Calculated properties

La5Tl3 (I4/mcm, tetragonal); r2SCAN; avg. Bader charge (La): 1.08 e; avg. Bader charge (Tl): -1.80 e
ordered NiZr0.5Ti0.5 (C2/m, monoclinic); HSE06; electronic density of states near the Fermi level (within about 0.2 eV): 0.346 states/eV per atom
Nb5IrPt4 (P4/mmm); r2SCAN; real dielectric function ε1(633 nm): -4.4; ε2 at 633 nm: 34
La2RhPd3Si4 (P-4m2, tetragonal); r2SCAN; avg. Bader charge (La): 1.59 e; avg. Bader charge (Rh): -0.89 e; avg. Bader charge (Pd): -1.06 e; avg. Bader charge (Si): 0.22 e
Na5Ca2Fe3(PO4)6 (P1, triclinic); r2SCAN+U; distance between the nearest phosphorus and oxygen atoms: 1.50 Å; distance between the nearest iron and oxygen atoms: 1.91 Å; distance between the nearest calcium and oxygen atoms: 2.21 Å; distance between the nearest sodium and oxygen atoms: 2.26 Å
Ba3SrIr2O9 (C2/c, monoclinic), V_O^×, Wyckoff position 8f (0.04, 0.18, 0.1), in the O-rich limit; r2SCAN; E_f: 2.54 eV
NbV3(PO4)6 (P1); r2SCAN+U; second-order elastic constant C45: -0.4 GPa; second-order elastic constant C46: 7.5 GPa; second-order elastic constant C56: -4.0 GPa
CaBi6O4(PO4)4 (P-1), holes; HSE06+SOC (remark: The holes are so heavy that they may hop rather than move in bands, which the calculation assumes); Seebeck coefficient at 900 K and a carrier concentration of 1e+18 cm⁻³: 815 uV/K; Seebeck coefficient at 900 K and a carrier concentration of 1e+19 cm⁻³: 617 uV/K; Seebeck coefficient at 900 K and a carrier concentration of 1e+20 cm⁻³: 419 uV/K; Seebeck coefficient at 900 K and a carrier concentration of 1e+21 cm⁻³: 222 uV/K
Ti3Nb2Mn5 (R-3m, rhombohedral); r2SCAN; largest local moment: 1.11 μB; Js: 0.17 T; modulus of the electron spin polarization P(EF): 67 %
ZnGa2O4 (Imma), Zn vacancy; r2SCAN with HSE06 band edges (remark: further charges may be stable); unpaired-spin count for q = 0: 0.00; unpaired-spin count for q = -1: 1; unpaired-spin count for q = -2: 0.00
Rh4Ge3As (Pm); r2SCAN; maximum ρλ over the transport axes: 76.4 ×10⁻¹⁶ Ω m²
ZrNbB4 (Immm); r2SCAN; 4d orbital population per Zr atom (occupied states): 3.0; occupied Zr 4d band center relative to the Fermi level: -4.44 eV; 4d orbital population per Nb atom (occupied states): 4.1; occupied Nb 4d band center relative to the Fermi level: -4.10 eV; 2p orbital population per B atom (occupied states): 2.5; occupied B 2p band center relative to the Fermi level: -5.60 eV
HfPd3 (Pm-3m, cubic); r2SCAN; absorptive part of the interband relative permittivity at 3 eV: 29; absorptive part of the interband relative permittivity at 5 eV: 8.7
Zr4GaP (P4/mcc, tetragonal); r2SCAN; maximum ρλ over the transport axes: 23.8 ×10⁻¹⁶ Ω m²
TlYTe2 (R-3m, rhombohedral); r2SCAN+rVV10; second-order elastic constant C11: 64.7 GPa; second-order elastic constant C12: 17.6 GPa; second-order elastic constant C13: 25.4 GPa; second-order elastic constant C33: 58.3 GPa; second-order elastic constant C44: 29.6 GPa; second-order elastic constant C14: 12.7 GPa
tetragonal zirconium oxide, Mg_i; DD-RSH-CAM (remark: further charges may be stable); emission FWHM at 300 K for hole capture in charge state +1: 0.69 eV
In2Ga5N6Sb (R3m, rhombohedral); PBEsol; formation energy per atom: -0.22 eV atom⁻¹
NdZnSbO (P4/nmm, tetragonal); r2SCAN; me*: 0.20 m₀
GaAl2Te3 (C2/m, monoclinic); r2SCAN+rVV10 and r2SCAN; Fröhlich electron-phonon coupling parameter for holes: 0.453; polaronic binding energy of a hole: 13 meV; polaron effective mass mp* (holes): 0.54 m₀; average LO phonon energy: 29 meV
barium plutonate (Pnma, orthorhombic); r2SCAN (remark: the magnetic order is undecided); largest local moment: 3.56 μB; Js: 0.55 T; energy advantage of parallel spin alignment over the best alternative arrangement: 0.0 meV per magnetic atom
C16H18Au2Cl2S2 (P21/c, monoclinic); r2SCAN+rVV10; theoretical direct band gap: 3.86 eV; theoretical band gap including spin-orbit coupling: 3.77 eV
TiO2(B) (C2/m); PET-OMAD-S (machine-learned potential); average volume per atom: 11.8 A^3/atom; vs lab value: TiO2 (P42/mnm): volume 10.40 Å³/atom (diffraction)
MgCo2Al3 (P4/mmm); MACE-MPA-0 (machine-learned potential); shear modulus (VRH average): 59.76 GPa; Hill-averaged Young's modulus: 151.0 GPa; C11: 201.6 GPa; C12: 69.00 GPa; C13: 71.94 GPa; C33: 141.5 GPa
CeTi4N6 (Cmcm, orthorhombic); r2SCAN; modulus of elasticity in shear: 152 GPa; Young's modulus (Y): 378 GPa